Calculated properties

A thin film exposing the (100) face of intermetallic Ir8Rh (≈8-Å-thick layer, film plane {110} in the underlying cubic frame, outermost Ir exchanged for Au) was studied in PBEsol+DMFT, where its Sommerfeld coefficient γ equals 33.651 mJ/(mol K²).
Within DFT (r2SCAN), Nb7B6C3 [Cmmm] is found to have a heat capacity at constant volume (50 K) of 22 J/(mol K), a heat capacity at constant volume (100 K) of 93 J/(mol K), a heat capacity at constant volume (200 K) of 205 J/(mol K), a heat capacity at constant volume (298 K) of 277 J/(mol K), a heat capacity at constant volume (600 K) of 360 J/(mol K) and a heat capacity at constant volume (1000 K) of 384 J/(mol K).
Ba5SrS6 (barium strontium sulfide) [C2/m] was studied in r2SCAN+rVV10, where its phonon entropy at 50 K equals 60 J/(mol K), its phonon entropy at 100 K equals 174 J/(mol K), its phonon entropy at 200 K equals 347 J/(mol K), its phonon entropy at 298 K equals 458 J/(mol K), its phonon entropy at 600 K equals 664 J/(mol K) and its phonon entropy at 1000 K equals 815 J/(mol K).
Within r2SCAN+U+rVV10, FeOCl (iron oxychloride) [Pmmn] is found to have a heat capacity at constant volume (50 K) of 11.4 J/(mol K), a heat capacity at constant volume (100 K) of 29.7 J/(mol K), a heat capacity at constant volume (200 K) of 52.5 J/(mol K), a heat capacity at constant volume (298 K) of 62.4 J/(mol K), a heat capacity at constant volume (600 K) of 71.1 J/(mol K) and a heat capacity at constant volume (1000 K) of 73.5 J/(mol K). Experimentally, FeOCl (Pmmn) has a heat capacity of 70.5 J/(mol K) (powder, 298.15 K, adiabatic calorimetry).
Within PET-OMAD, anharmonic (SCPH), at 300 K, on a structure that the potential relaxed and DFT didn't, Sc3PS2 [Immm] (temperature: 300) is found to have a volume at 300 K from SCPH with a machine-learned potential of 17.62 Å3/atom and a vibrational entropy at 300 K by SCPH in a learned potential of 145.2 J/(mol K).
intermetallic Y2ScAl [P4/mmm] was studied in DFT (r2SCAN), where its hull distance equals 71 meV/atom, its cohesive energy (E_coh) equals 4.16 eV atom⁻¹, its total density of states (TDOS) at E_F equals 0.82 per eV per atom, its bare Sommerfeld coefficient equals 7.72 mJ/(mol K²) and its calculated density equals 4.02 g cm⁻³.
Within PBEsol+DMFT, Zn2MoWS8 (zinc molybdenum tungsten sulfide) [P2] is found to have a Sommerfeld coefficient γ of 1.54 mJ/(mol K²).
fluorite-type nickel disilicide (NiSi2) (+3% [110] uniaxial strain) was studied in PBEsol+DMFT, where its Sommerfeld coefficient γ equals 2.118 mJ/(mol K²).
Within DFT (r2SCAN), intermetallic LaZnGa [P63/mmc] is found to have a hull distance of 24 meV/atom, a cohesive energy (E_coh) of 3.35 eV atom⁻¹, a total density of states (TDOS) at E_F of 0.39 per eV per atom, a bare Sommerfeld coefficient of 2.73 mJ/(mol K²) and a calculated density of 6.47 g cm⁻³.
Within DFT (r2SCAN), intermetallic Y2NiPd [P21/m] is found to have a hull distance of 11 meV/atom, a cohesive energy (E_coh) of 4.88 eV atom⁻¹, a total density of states (TDOS) at E_F of 0.70 per eV per atom, a bare Sommerfeld coefficient of 6.64 mJ/(mol K²) and a calculated density of 6.73 g cm⁻³.
Ti3Nb [Cmcm] was studied in PBEsol+DMFT, where its Sommerfeld coefficient γ equals 12.552 mJ/(mol K²). Experiment gives Ti0.75Nb0.25 (alloy) a Sommerfeld coefficient of 8.4 mJ/(mol K²) (low-temperature specific heat).
TiTaC2 (titanium tantalum carbide) [I41/amd] was studied in r2SCAN, harmonic, at constant volume, where its harmonic heat capacity C_V at 298 K (r2SCAN) equals 71.2 J/(mol K).
Au2AsTe [Cm] was studied in r2SCAN+rVV10, where its hull distance equals 87 meV/atom, its cohesive energy (E_coh) equals 3.26 eV atom⁻¹, its total density of states (TDOS) at E_F equals 0.31 per eV per atom, its bare Sommerfeld coefficient equals 2.88 mJ/(mol K²), its calculated density equals 10.53 g cm⁻³ and its ΔE_f with SOC equals 0.039 eV atom⁻¹.
TaRuRhIr [Pmmm] was studied in DFT (r2SCAN), where its hull distance equals 5 meV/atom, its cohesive energy (E_coh) equals 7.27 eV atom⁻¹, its total density of states (TDOS) at E_F equals 0.70 per eV per atom, its bare Sommerfeld coefficient equals 6.56 mJ/(mol K²), its calculated density equals 16.45 g cm⁻³ and its ΔE_f with SOC equals -0.566 eV atom⁻¹.
CaLaPdZn [Amm2] was studied in DFT (r2SCAN), where its hull distance equals 21 meV/atom, its cohesive energy (E_coh) equals 3.44 eV atom⁻¹, its total density of states (TDOS) at E_F equals 0.75 per eV per atom, its bare Sommerfeld coefficient equals 7.08 mJ/(mol K²) and its calculated density equals 5.66 g cm⁻³.
Within PBEsol+DMFT, Cr3SiP [Cmcm] is found to have a Sommerfeld coefficient γ of 18.525 mJ/(mol K²).
Rb8Au3O2 (rubidium gold oxide) [P-1] was studied in DFT (r2SCAN), where its hull distance equals 57 meV/atom, its cohesive energy (E_coh) equals 2.28 eV atom⁻¹, its total density of states (TDOS) at E_F equals 0.22 per eV per atom, its bare Sommerfeld coefficient equals 6.6 mJ/(mol K²), its calculated density equals 4.96 g cm⁻³ and its ΔE_f with SOC equals -0.576 eV atom⁻¹.
Within PBEsol+DMFT, TiSe (titanium monoselenide) [P63/mmc] (+0.5% [0001] uniaxial strain) is found to have a Sommerfeld coefficient γ of 3.474 mJ/(mol K²).
TiMn2Al5 [I4/mmm] was studied in r2SCAN, quasi-harmonic to first order, at constant pressure, with the electrons' part, if any, where its r2SCAN-calculated heat capacity Cp at 300 K equals 180.0 J/(mol K).
Mo2GaC (molybdenum gallium carbide) [P-6m2] (+2.25% [1-100]/[11-20] shear strain) was studied in PBEsol+DMFT, where its Sommerfeld coefficient γ equals 6.760 mJ/(mol K²).
Hf4Co7Ge6 (hafnium cobalt germanide) [Im-3m] was studied in DFT (r2SCAN), where its phonon entropy at 50 K equals 39 J/(mol K), its phonon entropy at 100 K equals 151 J/(mol K), its phonon entropy at 200 K equals 364 J/(mol K), its phonon entropy at 298 K equals 515 J/(mol K), its phonon entropy at 600 K equals 801 J/(mol K) and its phonon entropy at 1000 K equals 1015 J/(mol K).
intermetallic TiAu6In2 [C2/m] was studied in DFT (r2SCAN), where its hull distance equals 74 meV/atom, its cohesive energy (E_coh) equals 3.56 eV atom⁻¹, its total density of states (TDOS) at E_F equals 0.40 per eV per atom, its bare Sommerfeld coefficient equals 8.46 mJ/(mol K²), its calculated density equals 14.59 g cm⁻³ and its ΔE_f with SOC equals -0.232 eV atom⁻¹.
Within DFT (r2SCAN), intermetallic Sc3AuAl2 [P4/mmm] is found to have a hull distance of 37 meV/atom, a cohesive energy (E_coh) of 4.37 eV atom⁻¹, a total density of states (TDOS) at E_F of 0.56 per eV per atom, a bare Sommerfeld coefficient of 7.92 mJ/(mol K²), a calculated density of 5.52 g cm⁻³ and a ΔE_f with SOC of -0.600 eV atom⁻¹.
Within DFT (r2SCAN), Nb4AlC2As [P-6m2] is found to have a hull distance of 35 meV/atom, a cohesive energy (E_coh) of 6.57 eV atom⁻¹, a total density of states (TDOS) at E_F of 0.36 per eV per atom, a bare Sommerfeld coefficient of 6.88 mJ/(mol K²) and a calculated density of 7.11 g cm⁻³.
Within PBEsol+DMFT, intermetallic Pt7Ni2 [P-31m] (biaxially strained by +1.6% in the (11-20) plane) is found to have a Sommerfeld coefficient γ of 62.019 mJ/(mol K²).
CdZnGe2P4 [I-4] was studied in DFT (r2SCAN), where its phonon entropy at 50 K equals 23.2 J/(mol K), its phonon entropy at 100 K equals 70.4 J/(mol K), its phonon entropy at 200 K equals 157.6 J/(mol K), its phonon entropy at 298 K equals 224.0 J/(mol K), its phonon entropy at 600 K equals 354.4 J/(mol K) and its phonon entropy at 1000 K equals 454.4 J/(mol K).
Within DFT (r2SCAN), CdAlAsSe [R3m] is found to have a lowest optical phonon frequency at Γ (imaginary shown as negative) of 52.38 cm-1, a mean linear thermal expansivity at 300 K of 5.222 ppm/K, a Grüneisen parameter at 300 K of 0.654, a heat capacity C_p at 300 K of 92.60 J/(mol K) and an entropy at 298.15 K of 136.84 J/(mol K).
amorphous Cu31P18Ta19Zr32 was studied in DFT (r2SCAN) (remark: a learned potential made the glass), where its S_vib(300 K) equals 4.08 k_B per atom and its E_ZPE equals 32.3 meV/atom.
Ag4Sb3Se8 [R-3m] was studied in r2SCAN+rVV10, where its hull distance equals 74 meV/atom, its cohesive energy (E_coh) equals 2.97 eV atom⁻¹, its total density of states (TDOS) at E_F equals 0.61 per eV per atom, its bare Sommerfeld coefficient equals 21.6 mJ/(mol K²), its calculated density equals 6.31 g cm⁻³ and its ΔE_f with SOC equals -0.123 eV atom⁻¹.
Within r2SCAN+rVV10, DyCo(CN)6·4H2O [Cmcm] is found to have a heat capacity at constant volume (50 K) of 73 J/(mol K), a heat capacity at constant volume (100 K) of 169 J/(mol K), a heat capacity at constant volume (200 K) of 307 J/(mol K), a heat capacity at constant volume (298 K) of 385 J/(mol K), a heat capacity at constant volume (600 K) of 481 J/(mol K) and a heat capacity at constant volume (1000 K) of 541 J/(mol K).
Within DFT (r2SCAN), intermetallic Ti2Nb2Mo3 [C2/m] is found to have a hull distance of 4 meV/atom, a cohesive energy (E_coh) of 5.70 eV atom⁻¹, a total density of states (TDOS) at E_F of 0.96 per eV per atom, a bare Sommerfeld coefficient of 15.89 mJ/(mol K²) and a calculated density of 8.21 g cm⁻³.
Within DFT (r2SCAN), Ca2PtGe3 [P6/mmm] is found to have a phonon entropy at 50 K of 26.4 J/(mol K), a phonon entropy at 100 K of 81.0 J/(mol K), a phonon entropy at 200 K of 164.4 J/(mol K), a phonon entropy at 298 K of 219.6 J/(mol K), a phonon entropy at 600 K of 321.6 J/(mol K) and a phonon entropy at 1000 K of 397.8 J/(mol K).